Computed values

Co3TeO8 in R-3m was studied in r²SCAN+U+rVV10, where its vibrational entropy (50 K) equals 8 J/(mol K), its vibrational entropy (100 K) equals 30 J/(mol K), its vibrational entropy (200 K) equals 95 J/(mol K), its vibrational entropy (298 K) equals 164 J/(mol K), its vibrational entropy (600 K) equals 334 J/(mol K) and its vibrational entropy (1000 K) equals 476 J/(mol K). Within r2SCAN, Cu2MgY2 in P4/mbm is found to have a vibrational entropy (50 K) of 23.5 J/(mol K), a vibrational entropy (100 K) of 72.5 J/(mol K), a vibrational entropy (200 K) of 145.5 J/(mol K), a vibrational entropy (298 K) of 192.5 J/(mol K), a vibrational entropy (600 K) of 277.5 J/(mol K) and a vibrational entropy (1000 K) of 341.0 J/(mol K). Within r²SCAN+U, Cr3Sr4O9 in P1 is found to have a vibrational entropy (50 K) of 24 J/(mol K), a vibrational entropy (100 K) of 88 J/(mol K), a vibrational entropy (200 K) of 224 J/(mol K), a vibrational entropy (298 K) of 339 J/(mol K), a vibrational entropy (600 K) of 584 J/(mol K) and a vibrational entropy (1000 K) of 781 J/(mol K). Within r2SCAN, Ra2MgMoO6 in Fm-3m is found to have a vibrational entropy (50 K) of 20 J/(mol K), a vibrational entropy (100 K) of 64 J/(mol K), a vibrational entropy (200 K) of 153 J/(mol K), a vibrational entropy (298 K) of 227 J/(mol K), a vibrational entropy (600 K) of 382 J/(mol K) and a vibrational entropy (1000 K) of 504 J/(mol K). Within r2SCAN, MnAlCr2Se6 in R3 is found to have a vibrational entropy (50 K) of 30 J/(mol K), a vibrational entropy (100 K) of 106 J/(mol K), a vibrational entropy (200 K) of 238 J/(mol K), a vibrational entropy (298 K) of 329 J/(mol K), a vibrational entropy (600 K) of 497 J/(mol K) and a vibrational entropy (1000 K) of 624 J/(mol K). TeSe2 in C2 was studied in r²SCAN+rVV10, where its vibrational entropy (50 K) equals 24.6 J/(mol K), its vibrational entropy (100 K) equals 57.6 J/(mol K), its vibrational entropy (200 K) equals 102.9 J/(mol K), its vibrational entropy (298 K) equals 131.4 J/(mol K), its vibrational entropy (600 K) equals 182.7 J/(mol K) and its vibrational entropy (1000 K) equals 220.8 J/(mol K). cubic Cr3B7O13I boracite was studied in r²SCAN+U, where its vibrational entropy (50 K) equals 12 J/(mol K), its vibrational entropy (100 K) equals 55 J/(mol K), its vibrational entropy (200 K) equals 166 J/(mol K), its vibrational entropy (298 K) equals 276 J/(mol K), its vibrational entropy (600 K) equals 564 J/(mol K) and its vibrational entropy (1000 K) equals 833 J/(mol K). BaSi7N10 in Pc was studied in r2SCAN, where its vibrational entropy (50 K) equals 14 J/(mol K), its vibrational entropy (100 K) equals 47 J/(mol K), its vibrational entropy (200 K) equals 130 J/(mol K), its vibrational entropy (298 K) equals 214 J/(mol K), its vibrational entropy (600 K) equals 436 J/(mol K) and its vibrational entropy (1000 K) equals 639 J/(mol K). BSF in P2_1/m was studied in r²SCAN+rVV10, where its vibrational entropy (50 K) equals 5.7 J/(mol K), its vibrational entropy (100 K) equals 16.2 J/(mol K), its vibrational entropy (200 K) equals 37.5 J/(mol K), its vibrational entropy (298 K) equals 56.1 J/(mol K), its vibrational entropy (600 K) equals 97.8 J/(mol K) and its vibrational entropy (1000 K) equals 132.9 J/(mol K). SnC2O4 in C2/c was studied in r²SCAN+rVV10, where its vibrational entropy (50 K) equals 17.5 J/(mol K), its vibrational entropy (100 K) equals 46.9 J/(mol K), its vibrational entropy (200 K) equals 96.6 J/(mol K), its vibrational entropy (298 K) equals 136.5 J/(mol K), its vibrational entropy (600 K) equals 224.0 J/(mol K) and its vibrational entropy (1000 K) equals 301.0 J/(mol K). MgSb2O6 in P4_2/mnm was studied in r2SCAN, where its vibrational entropy (50 K) equals 4.5 J/(mol K), its vibrational entropy (100 K) equals 25.2 J/(mol K), its vibrational entropy (200 K) equals 82.8 J/(mol K), its vibrational entropy (298 K) equals 138.6 J/(mol K), its vibrational entropy (600 K) equals 267.3 J/(mol K) and its vibrational entropy (1000 K) equals 375.3 J/(mol K). In experiments on it, the standard entropy is 139.3 J/(mol K) (bystromite (tetragonal), powder, 298 K, relaxation calorimetry). Within r2SCAN, mullite-type PbAlO4B is found to have a vibrational entropy (50 K) of 10.5 J/(mol K), a vibrational entropy (100 K) of 31.5 J/(mol K), a vibrational entropy (200 K) of 75.6 J/(mol K), a vibrational entropy (298 K) of 115.5 J/(mol K), a vibrational entropy (600 K) of 208.6 J/(mol K) and a vibrational entropy (1000 K) of 289.8 J/(mol K). Within r²SCAN+rVV10, 1T-HfSe2 in P-3m1 is found to have a vibrational entropy (50 K) of 15.3 J/(mol K), a vibrational entropy (100 K) of 42.9 J/(mol K), a vibrational entropy (200 K) of 85.5 J/(mol K), a vibrational entropy (298 K) of 113.7 J/(mol K), a vibrational entropy (600 K) of 164.7 J/(mol K) and a vibrational entropy (1000 K) of 202.8 J/(mol K). Within r²SCAN+U, Cs2TlFeF6 in Fm-3m is found to have a vibrational entropy (50 K) of 85 J/(mol K), a vibrational entropy (100 K) of 178 J/(mol K), a vibrational entropy (200 K) of 306 J/(mol K), a vibrational entropy (298 K) of 394 J/(mol K), a vibrational entropy (600 K) of 559 J/(mol K) and a vibrational entropy (1000 K) of 685 J/(mol K). Within r²SCAN+U, FeCo3O8 in Cc is found to have a vibrational entropy (50 K) of 6 J/(mol K), a vibrational entropy (100 K) of 28 J/(mol K), a vibrational entropy (200 K) of 96 J/(mol K), a vibrational entropy (298 K) of 168 J/(mol K), a vibrational entropy (600 K) of 341 J/(mol K) and a vibrational entropy (1000 K) of 484 J/(mol K). Within r2SCAN, AlNaK2O3 in Cmme is found to have a vibrational entropy (50 K) of 11.2 J/(mol K), a vibrational entropy (100 K) of 44.8 J/(mol K), a vibrational entropy (200 K) of 111.3 J/(mol K), a vibrational entropy (298 K) of 163.8 J/(mol K), a vibrational entropy (600 K) of 271.6 J/(mol K) and a vibrational entropy (1000 K) of 357.7 J/(mol K). HgCu2SiSeS3 in Cm was studied in r2SCAN, where its vibrational entropy (50 K) equals 44.0 J/(mol K), its vibrational entropy (100 K) equals 104.0 J/(mol K), its vibrational entropy (200 K) equals 200.0 J/(mol K), its vibrational entropy (298 K) equals 268.8 J/(mol K), its vibrational entropy (600 K) equals 400.0 J/(mol K) and its vibrational entropy (1000 K) equals 500.8 J/(mol K). Within r2SCAN, LiAsO3 in C2/c is found to have a vibrational entropy (50 K) of 6.0 J/(mol K), a vibrational entropy (100 K) of 22.5 J/(mol K), a vibrational entropy (200 K) of 59.0 J/(mol K), a vibrational entropy (298 K) of 91.0 J/(mol K), a vibrational entropy (600 K) of 162.0 J/(mol K) and a vibrational entropy (1000 K) of 221.5 J/(mol K). PtBaSbO6 in P312 was studied in r2SCAN, where its vibrational entropy (50 K) equals 21.6 J/(mol K), its vibrational entropy (100 K) equals 62.1 J/(mol K), its vibrational entropy (200 K) equals 136.8 J/(mol K), its vibrational entropy (298 K) equals 198.9 J/(mol K), its vibrational entropy (600 K) equals 333.9 J/(mol K) and its vibrational entropy (1000 K) equals 443.7 J/(mol K). Within r2SCAN, O3-CrKS2 is found to have a vibrational entropy (50 K) of 6.4 J/(mol K), a vibrational entropy (100 K) of 28.8 J/(mol K), a vibrational entropy (200 K) of 75.2 J/(mol K), a vibrational entropy (298 K) of 109.6 J/(mol K), a vibrational entropy (600 K) of 175.6 J/(mol K) and a vibrational entropy (1000 K) of 226.0 J/(mol K). Within r2SCAN, Zn5Ba in Cmcm is found to have a vibrational entropy (50 K) of 33.6 J/(mol K), a vibrational entropy (100 K) of 97.2 J/(mol K), a vibrational entropy (200 K) of 186.6 J/(mol K), a vibrational entropy (298 K) of 243.6 J/(mol K), a vibrational entropy (600 K) of 346.2 J/(mol K) and a vibrational entropy (1000 K) of 422.4 J/(mol K). AuCuF6 in R-3 was studied in r2SCAN, where its vibrational entropy (50 K) equals 16.8 J/(mol K), its vibrational entropy (100 K) equals 56.8 J/(mol K), its vibrational entropy (200 K) equals 138.4 J/(mol K), its vibrational entropy (298 K) equals 202.4 J/(mol K), its vibrational entropy (600 K) equals 331.2 J/(mol K) and its vibrational entropy (1000 K) equals 430.4 J/(mol K). WLa2BaO7 in P2_1/c was studied in r2SCAN, where its vibrational entropy (50 K) equals 25 J/(mol K), its vibrational entropy (100 K) equals 79 J/(mol K), its vibrational entropy (200 K) equals 183 J/(mol K), its vibrational entropy (298 K) equals 264 J/(mol K), its vibrational entropy (600 K) equals 434 J/(mol K) and its vibrational entropy (1000 K) equals 570 J/(mol K). Sn2Cd2Sb3As in C2 was studied in r²SCAN+rVV10, where its vibrational entropy (50 K) equals 69.6 J/(mol K), its vibrational entropy (100 K) equals 154.4 J/(mol K), its vibrational entropy (200 K) equals 272.8 J/(mol K), its vibrational entropy (298 K) equals 348.8 J/(mol K), its vibrational entropy (600 K) equals 485.6 J/(mol K) and its vibrational entropy (1000 K) equals 587.2 J/(mol K). Within r2SCAN, InN3O9 in Cc is found to have a vibrational entropy (50 K) of 34 J/(mol K), a vibrational entropy (100 K) of 94 J/(mol K), a vibrational entropy (200 K) of 190 J/(mol K), a vibrational entropy (298 K) of 263 J/(mol K), a vibrational entropy (600 K) of 424 J/(mol K) and a vibrational entropy (1000 K) of 568 J/(mol K). KP in P212121 was studied in r²SCAN+rVV10, where its vibrational entropy (50 K) equals 8.6 J/(mol K), its vibrational entropy (100 K) equals 24.8 J/(mol K), its vibrational entropy (200 K) equals 50.8 J/(mol K), its vibrational entropy (298 K) equals 68.6 J/(mol K), its vibrational entropy (600 K) equals 102.0 J/(mol K) and its vibrational entropy (1000 K) equals 127.2 J/(mol K). Within r²SCAN+U, MoNbCa2O6 in P2_1/c is found to have a vibrational entropy (50 K) of 8 J/(mol K), a vibrational entropy (100 K) of 41 J/(mol K), a vibrational entropy (200 K) of 123 J/(mol K), a vibrational entropy (298 K) of 194 J/(mol K), a vibrational entropy (600 K) of 346 J/(mol K) and a vibrational entropy (1000 K) of 468 J/(mol K). PdSi4P4 in P1 was studied in r2SCAN, where its vibrational entropy (50 K) equals 10.8 J/(mol K), its vibrational entropy (100 K) equals 45.9 J/(mol K), its vibrational entropy (200 K) equals 126.0 J/(mol K), its vibrational entropy (298 K) equals 194.4 J/(mol K), its vibrational entropy (600 K) equals 335.7 J/(mol K) and its vibrational entropy (1000 K) equals 446.4 J/(mol K). ullmannite-type PdSbS was studied in r2SCAN, where its vibrational entropy (50 K) equals 10.5 J/(mol K), its vibrational entropy (100 K) equals 34.5 J/(mol K), its vibrational entropy (200 K) equals 74.4 J/(mol K), its vibrational entropy (298 K) equals 101.7 J/(mol K), its vibrational entropy (600 K) equals 152.4 J/(mol K) and its vibrational entropy (1000 K) equals 190.2 J/(mol K). PdCaAsO6 in P312 was studied in r2SCAN, where its vibrational entropy (50 K) equals 8.1 J/(mol K), its vibrational entropy (100 K) equals 35.1 J/(mol K), its vibrational entropy (200 K) equals 99.0 J/(mol K), its vibrational entropy (298 K) equals 158.4 J/(mol K), its vibrational entropy (600 K) equals 289.8 J/(mol K) and its vibrational entropy (1000 K) equals 398.7 J/(mol K). Within r²SCAN+rVV10, Al2Ag2TeSe3 in C2 is found to have a vibrational entropy (50 K) of 60.8 J/(mol K), a vibrational entropy (100 K) of 133.6 J/(mol K), a vibrational entropy (200 K) of 239.2 J/(mol K), a vibrational entropy (298 K) of 311.2 J/(mol K), a vibrational entropy (600 K) of 444.8 J/(mol K) and a vibrational entropy (1000 K) of 545.6 J/(mol K). Within r²SCAN+U+rVV10, W6PCl17 in C2 is found to have a vibrational entropy (50 K) of 106 J/(mol K), a vibrational entropy (100 K) of 278 J/(mol K), a vibrational entropy (200 K) of 569 J/(mol K), a vibrational entropy (298 K) of 778 J/(mol K), a vibrational entropy (600 K) of 1176 J/(mol K) and a vibrational entropy (1000 K) of 1476 J/(mol K).